r2SCAN meta-GGA predicts that BaRu₂O₆ (P3̄1m) has a largest atomic moment of 1.38 μB, a magnetisation of 0.00 T and a lead of parallel spins over the best other order of -254 meV per magnetic atom.
r2SCAN meta-GGA predicts that TiMoMn₂Si₂ (Pmc2₁) has a largest atomic moment of 2.52 μB, a magnetisation of 0.60 T, a size of the spin polarisation at Fermi level of 6 % and a lead of parallel spins over the best other order of 17 meV per magnetic atom.
r2SCAN meta-GGA gives TiGeRuO₆ (P4₂nm) a largest atomic moment of 1.11 μB, a magnetisation of 0.00 T and a lead of parallel spins over the best other order of -14 meV per magnetic atom.
r²SCAN+U predicts that MgMn2MoO6 (P21) has a largest atomic moment of 3.96 μB, a magnetisation of 0.00 T and a lead of parallel spins over the best other order of -15 meV per magnetic atom.
r2SCAN meta-GGA predicts that Ni₂CuZn (P4/mmm) (remark: the magnetic order is undecided) has a largest atomic moment of 0.48 μB, a magnetisation of 0.17 T, a size of the spin polarisation at Fermi level of 61 % and a lead of parallel spins over the best other order of 2 meV per magnetic atom.
r2SCAN meta-GGA gives Sr3Co2Rh2 (Immm) a largest atomic moment of 1.88 μB, a magnetisation of 0.00 T, a size of the spin polarisation at Fermi level of 0.00 % and a lead of parallel spins over the best other order of -24.1 meV per magnetic atom.
r2SCAN meta-GGA gives NiSi2N3 (Cmc21) a largest atomic moment of 0.90 μB, a magnetisation of 0.20 T and a lead of parallel spins over the best other order of 3 meV per magnetic atom.
r2SCAN meta-GGA gives LaCoGe (P4/nmm) a largest atomic moment of 1.47 μB, a magnetisation of 0.00 T, a size of the spin polarisation at Fermi level of 0.00 % and a lead of parallel spins over the best other order of -40 meV per magnetic atom.
r²SCAN+rVV10 predicts that NiAu₄S₃ (Pm) (remark: the magnetic order is undecided) has a largest atomic moment of 0.30 μB, a magnetisation of 0.00 T, a size of the spin polarisation at Fermi level of 4 % and a lead of parallel spins over the best other order of -11 meV per magnetic atom.
r²SCAN+rVV10 gives PtIn₇Se₂₀ (P1) a largest atomic moment of 0.32 μB, a magnetisation of 0.00 T and a lead of parallel spins over the best other order of -4 meV per magnetic atom.
r2SCAN meta-GGA predicts that FeZnGaGe (P42nm) has a largest atomic moment of 0.83 μB, a magnetisation of 0.00 T and a lead of parallel spins over the best other order of -7 meV per magnetic atom.
r2SCAN meta-GGA predicts that Mn2IrGe (P4/mmm) has a largest atomic moment of 3.69 μB, a magnetisation of 0.00 T, a size of the spin polarisation at Fermi level of 0.00 % and a lead of parallel spins over the best other order of -120 meV per magnetic atom.
r2SCAN meta-GGA predicts that Dy₂ScGe₂ (P4/mbm) (remark: 4f moments left out) has a largest atomic moment of 0.15 μB, a magnetisation of 0.05 T, a size of the spin polarisation at Fermi level of 4 % and a lead of parallel spins over the best other order of 5 meV per magnetic atom.
r2SCAN meta-GGA gives Ba₃Mn₄Hg₂As₄ (I4/mmm) a largest atomic moment of 3.91 μB, a magnetisation of 0.00 T, a size of the spin polarisation at Fermi level of 0.00 % and a lead of parallel spins over the best other order of -373 meV per magnetic atom.
r2SCAN meta-GGA gives Sc3RhSi3 (Pnma) (remark: the magnetic order is undecided) a largest atomic moment of 0.06 μB, a magnetisation of 0.02 T and a size of the spin polarisation at Fermi level of 18 %.
r²SCAN+U predicts that Sr2Cu8Fe6O15 (C2) has a largest atomic moment of 3.69 μB, a magnetisation of 0.00 T and a lead of parallel spins over the best other order of -263 meV per magnetic atom.
r2SCAN meta-GGA gives MnNb₄Te₄ (P4/m) a largest atomic moment of 2.05 μB, a magnetisation of 0.00 T, a size of the spin polarisation at Fermi level of 0.00 % and a lead of parallel spins over the best other order of -20 meV per magnetic atom.
r²SCAN+rVV10 predicts that CsEu₂F₇ (C2/m) (remark: the magnetic order is undecided) has a largest atomic moment of 5.89 μB, a magnetisation of 0.77 T and a lead of parallel spins over the best other order of 0.0 meV per magnetic atom.
r2SCAN meta-GGA gives Ba₂ReO₅ (Pnma) a largest atomic moment of 0.32 μB, a magnetisation of 0.00 T and a lead of parallel spins over the best other order of -33 meV per magnetic atom.
r²SCAN+U+rVV10 gives CuNiTeSe₃O₁₀ (P1) a largest atomic moment of 1.70 μB, a magnetisation of 0.00 T and a lead of parallel spins over the best other order of -6 meV per magnetic atom.
r2SCAN meta-GGA gives Cs₂CuCrS₄ (Fddd) (remark: the magnetic order is undecided) a largest atomic moment of 1.23 μB, a magnetisation of 0.05 T, a size of the spin polarisation at Fermi level of 100 % and a lead of parallel spins over the best other order of -1 meV per magnetic atom.
r2SCAN meta-GGA predicts that NiPd₅Se (P4/mmm) (remark: the magnetic order is undecided) has a largest atomic moment of 1.42 μB, a magnetisation of 0.20 T, a size of the spin polarisation at Fermi level of 23 % and a lead of parallel spins over the best other order of 2 meV per magnetic atom.
r²SCAN+rVV10 predicts that Fe₃GeTe₂ (P6₃/mmc) has a largest atomic moment of 2.77 μB, a magnetisation of 0.69 T, a size of the spin polarisation at Fermi level of 36 % and a lead of parallel spins over the best other order of 6 meV per magnetic atom. Measurements on it find an ordered moment of 1.625 μB (for Fe, saturation moment per Fe at 0 K) and a saturation moment per atom of 0.7391 μB (2 K, vibrating-sample magnetometry).
r2SCAN meta-GGA gives V4Zn5 (I4/mmm) a largest atomic moment of 0.83 μB, a magnetisation of 0.00 T, a size of the spin polarisation at Fermi level of 0.00 % and a lead of parallel spins over the best other order of -5 meV per magnetic atom.
r²SCAN+U predicts that Li₃Ti₂V₃O₁₀ (P1̄) has a largest atomic moment of 1.50 μB, a magnetisation of 0.00 T and a lead of parallel spins over the best other order of -26 meV per magnetic atom.
r²SCAN+U gives CoMnO₂ (Pna2₁) a largest atomic moment of 4.01 μB, a magnetisation of 0.46 T and a lead of parallel spins over the best other order of -111 meV per magnetic atom.
r2SCAN meta-GGA predicts that Nb10V14GaSn7H2 (Pmmm) has a largest atomic moment of 1.69 μB, a magnetisation of 0.00 T and a size of the spin polarisation at Fermi level of 0.00 %.
r²SCAN+U predicts that TiV3O8 (P1) has a largest atomic moment of 0.81 μB, a magnetisation of 0.25 T and a lead of parallel spins over the best other order of 1 meV per magnetic atom.
r2SCAN meta-GGA predicts that Ca₂Gd₂O₅ (P6₃/mmc) has a largest atomic moment of 6.89 μB, a magnetisation of 0.00 T and a lead of parallel spins over the best other order of -1 meV per magnetic atom.
r2SCAN meta-GGA gives MnCoGa₄ (P4/mmm) (remark: the magnetic order is undecided) a largest atomic moment of 2.77 μB, a magnetisation of 0.00 T, a size of the spin polarisation at Fermi level of 0.00 % and a lead of parallel spins over the best other order of 0.0 meV per magnetic atom.
r²SCAN+U predicts that RaCaCrF₇ (P2₁/c) (remark: the magnetic order is undecided) has a largest atomic moment of 2.39 μB, a magnetisation of 0.24 T and a lead of parallel spins over the best other order of 0.0 meV per magnetic atom.
r²SCAN+U gives CoSnO₃ (R3c) a largest atomic moment of 2.57 μB, a magnetisation of 0.00 T and a lead of parallel spins over the best other order of -17 meV per magnetic atom.